Simulation summary

| crystal | symmetry | theory | atomic volume [Å³/atom] | experiment |
|---|---|---|---|---|
| Cs8BeZr6Br20 | Fm-3m, No. 225 | r2SCAN+rVV10 | 35.8 | - |
| Ti2PdZn | I4/mmm, No. 139 | r2SCAN | 15.4 | - |
| strontium fluorotitanate | Fm-3m, No. 225 | HSE06 | 19.8 | - |
| Zn2SSe | R3m, No. 160 | PBEsol | 20.8 | - |
| BaSr2CaSnSeS4 | P1 | r2SCAN+rVV10 | 27.7 | - |
| Ti2WFe5B2 | P4/mbm, No. 127 | r2SCAN | 10.7 | - |
| calcium orthosilicate | C2/c, No. 15 | r2SCAN | 13.5 | Ca2SiO4 (P21/c): volume 12.33 Å³/atom (diffraction) |
| BeZnSi2As4 | I-42m | PBEsol | 19.9 | - |